DFT results

| Crystal | Symmetry | Functional | Result | lab value |
|---|---|---|---|---|
| Ta2Nb | P-3m1, No. 164 | DFT-r2SCAN | shear modulus μ 57.7 GPa; Young's modulus 157 GPa; lateral contraction ratio ν 0.36; density 14 g/cm³; modulus of hydrostatic compression 194 GPa; elastic anisotropy (universal index) 0.00 | - |
| vanadium dioxide | P-1, No. 2 | r²SCAN+U | shear modulus μ 64.6 GPa; Young's modulus 166 GPa; lateral contraction ratio ν 0.29; density 4.11 g/cm³; modulus of hydrostatic compression 121 GPa; elastic anisotropy (universal index) 0.88 | VO2 (monoclinic M1, P21/c): bulk modulus 194 GPa (single crystal, 300 K, single-crystal XRD equation of state); VO2 (monoclinic, P21/c): density 4.65 g/cm³ (X-ray density) |
| In3VO6 | R3, No. 146 | r²SCAN+U | shear modulus μ 57 GPa; Young's modulus 154 GPa | - |
| C2H9N4O4P | Cc, No. 9 | r²SCAN+rVV10 | shear modulus μ 8.1 GPa; Young's modulus 21.2 GPa; lateral contraction ratio ν 0.31; density 1.75 g/cm³; modulus of hydrostatic compression 16.6 GPa; elastic anisotropy (universal index) 1.2 | - |
| ScAl3C3 | P63/mmc, No. 194 | DFT-r2SCAN | shear modulus μ 150 GPa; Young's modulus 352 GPa | - |
| CuIn3As2Se2 | P-4m2 | r²SCAN+rVV10 | shear modulus μ 25 GPa; Young's modulus 67 GPa | - |
| TiNbGe | P4/nmm, No. 129 | DFT-r2SCAN | shear modulus μ 72.6 GPa; Young's modulus 190 GPa; lateral contraction ratio ν 0.31; density 7.21 g/cm³; modulus of hydrostatic compression 162 GPa; elastic anisotropy (universal index) 1.3 | - |
| ordered Ga0.5Al0.5O | R-3m, No. 166 | DFT-r2SCAN | shear modulus μ 133 GPa; Young's modulus 320 GPa; lateral contraction ratio ν 0.20; density 5.19 g/cm³; modulus of hydrostatic compression 176 GPa; elastic anisotropy (universal index) 0.39 | - |
| NaZn13-type LaCu13 | - | DFT-r2SCAN | shear modulus μ 42.1 GPa; Young's modulus 114 GPa; lateral contraction ratio ν 0.35; density 8.48 g/cm³; modulus of hydrostatic compression 131 GPa; elastic anisotropy (universal index) 0.05 | - |
| Zr6AuBi2 | P-62m | DFT-r2SCAN | shear modulus μ 55.7 GPa; Young's modulus 144 GPa; lateral contraction ratio ν 0.29; density 9.29 g/cm³; modulus of hydrostatic compression 113 GPa; elastic anisotropy (universal index) 0.12 | - |
| MnFeAl | P4/nmm, No. 129 | DFT-r2SCAN | shear modulus μ 56.6 GPa; Young's modulus 144 GPa; lateral contraction ratio ν 0.28; density 5.70 g/cm³; modulus of hydrostatic compression 105 GPa; elastic anisotropy (universal index) 3.3 | - |
| CaPt4Sn12 | Im-3, No. 204 | DFT-r2SCAN | shear modulus μ 14.1 GPa; Young's modulus 40.2 GPa; lateral contraction ratio ν 0.42; density 8.79 g/cm³; modulus of hydrostatic compression 84.5 GPa; elastic anisotropy (universal index) 3.8 | - |
| Nb2Co | I4/mcm, No. 140 | DFT-r2SCAN | shear modulus μ 67 GPa; Young's modulus 182 GPa | - |
| Ta2MnFeIr2Zn2 | P-4m2 | DFT-r2SCAN | shear modulus μ 65.0 GPa; Young's modulus 176 GPa; lateral contraction ratio ν 0.35; density 14.1 g/cm³; modulus of hydrostatic compression 198 GPa; elastic anisotropy (universal index) 4.9 | - |
| MgMnZrS4 | Imma, No. 74 | DFT-r2SCAN | shear modulus μ 24.3 GPa; Young's modulus 65.2 GPa; lateral contraction ratio ν 0.34; density 3.29 g/cm³; modulus of hydrostatic compression 69.7 GPa; elastic anisotropy (universal index) 1.2 | - |
| CsTmCoS3 | Cmcm | r²SCAN+rVV10 | shear modulus μ 23.0 GPa; Young's modulus 56.8 GPa; lateral contraction ratio ν 0.24; density 4.94 g/cm³; modulus of hydrostatic compression 34.3 GPa; elastic anisotropy (universal index) 0.94 | - |